Simulation summary

formula	symmetry	case	lab value	functional	mean atomic volume [Å^3/atom]
ZrPdCuTl	F-43m, no. 216	-	-	SevenNet-0 (machine-learned potential)	17.9
rock-salt NbC	Fm-3m	+2% biaxial strain in the (110) plane	unstrained NbC (Fm-3m): volume 11.16 Å³/atom (diffraction)	DFT-PBEsol	11.3
Ba2(BO3)Cl	P-3m1, no. 164	-	-	DFT-r2SCAN	20.0
Ti2NbMo	Cmcm	-	-	DFT-r2SCAN	16.7